Computed values

LaNi2B2C in I4/mmm, neutral C vacancy, C-rich by r2SCAN -> unrelaxed defect formation energy 1.45 eV, ΔM_tot 0.0 μB
orthorhombic La2ZnIn3 in Fmmm, orthorhombic by r2SCAN -> imaginary part of the dielectric constant due to interband transitions at 0.5 eV 30, imaginary part of the dielectric constant due to interband transitions at 0.75 eV 24, imaginary part of the dielectric constant due to interband transitions at 1 eV 19, imaginary part of the dielectric constant due to interband transitions at 1.25 eV 25, imaginary part of the dielectric constant due to interband transitions at 1.5 eV 30, imaginary part of the dielectric constant due to interband transitions at 2 eV 17
tetragonal NaSr2Se in P4/nmm, tetragonal by r2SCAN -> modulus of rigidity (G) 12 GPa, Young's modulus of elasticity 30 GPa
CeIrGe3 in I4mm by r2SCAN -> volume dependence of the magnetic moment, ∂ln m/∂ln V 0.63, bulk modulus of elasticity 111 GPa
rhombohedral B4NP2As in R3m, rhombohedral by PBEsol -> lowest Γ-point phonon frequency excluding acoustic modes (imaginary reported as negative) 124.2 cm⁻¹
tetragonal SrCaO2 in I41/amd, tetragonal, Sr vacancy, defect formation energy minimized over growth conditions by r²SCAN with HSE06 band edges -> formation energy with the Fermi level at midgap 0.55 eV
4Ha-TaSe2 by r²SCAN+rVV10 -> exfoliation energy 22.4 meV/Å^2, exfoliation energy without dispersion correction 4.7 meV/Å^2
tetragonal ZnCN2 in I-42d, tetragonal by LDA -> volume per atom 12.5 Å^3/atom; vs expt.: volume 13.16 Å³/atom (293 K, diffraction)
triclinic AgPu(PO4)2 in P-1, triclinic by r²SCAN shifted to the HSE06 gap -> refractive index n (λ → ∞) 1.89, electronic contribution to the dielectric constant 3.58, refractive index at 589 nm 2.03, Δn(λ → ∞) 0.214, optical birefringence at 589 nm 0.363, direct absorption onset at α = 1 μm⁻¹ 2.36 eV
zircon-type ScVO4, mobile electrons by HSE06 with spin–orbit coupling -> Seebeck coefficient (1e+18 cm⁻³ doping, 900 K) -649 uV/K, Seebeck coefficient (1e+19 cm⁻³ doping, 900 K) -451 uV/K, Seebeck coefficient (1e+20 cm⁻³ doping, 900 K) -258 uV/K, Seebeck coefficient (1e+21 cm⁻³ doping, 900 K) -96 uV/K
orthorhombic NdAuAl in Pnma, orthorhombic by r2SCAN -> number of electrons in occupied 5d states per Nd atom 2.2, Nd 5d-band center vs. EF (occupied states) -2.29 eV, number of electrons in occupied 5d states per Au atom 9.5, Au 5d-band center vs. EF (occupied states) -5.18 eV, number of electrons in occupied 3p states per Al atom 2.4, Al 3p-band center vs. EF (occupied states) -2.38 eV
cubic Sc2PdAg in Fm-3m, cubic by r2SCAN -> enthalpy of formation -0.60 eV per atom
cubic ZnCu3S4 in P-43m, cubic by PBEsol+DMFT -> largest paramagnetic-state d-shell local moment at long times 0.036 μB, largest instantaneous d-shell moment m_inst 0.540 μB, quasiparticle mass enhancement 1.036
orthorhombic MnFe4 in Fmmm, orthorhombic by r2SCAN -> crystal density 7.64 g cm⁻³
tetragonal SrMg12 in I4/mmm, tetragonal by r2SCAN -> theoretical electronic band gap 0.00 eV
PtSi3As2 in P1, Sn on As's site, site 1a at 0.44 0.69 0.31, in the growth that favours it most by r²SCAN with HSE06 band edges -> ΔEf(q = 0) with the Fermi energy at the VBM 1.52 eV, ΔEf(q = -1) with the Fermi energy at the VBM 1.53 eV